First-principles data

Compound, Space group, Case, Method, Remark, Result, lab value
cubic perovskite BaSiO3, -, -, PBE0, -, calculated Eg (direct) 4.05 eV; ρ_calc 6.59 g cm⁻³; energy relative to competing phases 552 meV atom⁻¹, "BaSiO3 (orthorhombic, P212121): density = 4.399 g/cm³ (298 K)"
orthorhombic FeSbO4, "Cmmm, No. 65", -, optB88-vdW, -, maximum local spin moment 3.926 μB, -
threefold-coordinated oxygen vacancy adjacent to Sn in 5 nm HfO2 on 2.6 nm SiO2, -, -, "r2SCAN (Freysoldt)", -, binding energy (BE) 0.379 eV; program/erase window 1.80 V; common logarithm of the retention lifetime in seconds 0.766; log10 of the erase time in seconds -1.37, -
PmTaO4, P2/c, -, DFT (r2SCAN), -, εs 15.0, -
orthorhombic KBe4AsSe3, "Amm2, No. 38", -, r2SCAN+rVV10, -, net magnetization 0.00 Bohr magnetons per atom, -
CsCl-type PdCu, -, "(110) slab, 12.8 Å slab", DFT-PBE, -, mean nearest-neighbor separation 2.598 angstrom; distance between the top and bottom atomic planes of the slab 10.62 angstrom; shortest interatomic distance d_min 2.585 angstrom, -
tetragonal Sr2FeO3Cl, "P4/nmm, No. 129", -, DFT (r2SCAN), -, ρ_calc 4.73 g cm⁻³; energy relative to competing phases -30 meV atom⁻¹; energy of cohesion 5.21 eV atom⁻¹, -
monoclinic SiO2, "Cm, No. 8", -, DFT (r2SCAN), -, calculated energy gap 6.22 eV, SiO2 (amorphous): band gap = 8.9 eV (approximate)
cubic Zr3Al, "Pm-3m, No. 221", -, derived from r2SCAN and from Eliashberg theory (on PBEsol's linear response), -, μ₀H_c(0 K) 4 mT, -
orthorhombic InAl2P3, "Pmm2, No. 25", "neutral point defect V_P (site 4 of 4), 24-atom host supercell", LAK, doubtful, calculated maximum gap around the Fermi energy 0.927 eV, -
tetragonal CsAu2Sn2, "I4/mmm, No. 139", (001) slab, DFT (r2SCAN), -, specific surface energy 0.12 J/m², -
monoclinic Sr2Bi2O3S2, "C2, No. 5", -, hybrid DFT (HSE06), -, calculated Eg (direct) 2.59 eV, -
tetragonal PbLu2O2, "I4/mmm, No. 139", -, "r2SCAN+rVV10, for the best-conducting or the mean polarisation", -, energy of the first plasmon for the polarisation of highest conductivity or averaged over polarisations 2.43 eV, -
trigonal BaAlGeH, "P3m1, No. 156", -, DFT-PBEsol, -, G_VRH 40.01 GPa; Young's modulus E in the Hill approximation 95.15 GPa; elastic stiffness constant C11 129.7 GPa; elastic stiffness constant C12 30.06 GPa; elastic stiffness constant C13 25.92 GPa, -
MgCN3H3, P63/m, -, DFT (r2SCAN), -, ρ_calc 2.15 g cm⁻³; energy relative to competing phases 22 meV atom⁻¹; energy of cohesion 4.36 eV atom⁻¹, -
L10 PdHg, -, (100) slab, DFT (r2SCAN), -, specific surface energy 1.01 J/m², -
ZrSiC2, P3m1, -, DFT-PBEsol, doubtful, average electron effective mass 0.23 m_e, -
rhombohedral Pd3Sn2Se2, "R-3m, No. 166", "wavelength: 633, thickness: 10", DFT-PBEsol, -, smallest principal plasma frequency ħω_p 2.89 eV; spectral reflectance at 633 nm 55 %; plasmonic quality factor −ε1/ε2 at 633 nm 0.00; CIELAB L* 77; CIELAB a* 2; CIE 1976 colour parameter b* 1, -
trigonal Fr6PtS2, "P-3m1, No. 164", -, r2SCAN+rVV10, -, ΔEf -0.79 eV atom⁻¹, -
calcite-type AlBO3, R-3c, -3% biaxial strain in the (0001) plane, HSE06@PBE, -, "calculated direct gap Eg,dir 8.148 eV", -
cubic BAs, -, -, DFT (r2SCAN), -, volume per atom 13.7 Å³/atom, volume = 13.63 Å³/atom (diffraction)
Ba8Pd3, R-3, -, DFT (r2SCAN), -, calculated energy gap 0.00 eV, -
ScMoB4, Cmmm, -, DFT (r2SCAN), -, ΔEf -0.65 eV atom⁻¹, -
rhombohedral GaInAsSb, "R3m, No. 160", "(11-20) slab, 8.8 Å slab", DFT-PBEsol, -, surface ionization potential 4.68 eV, -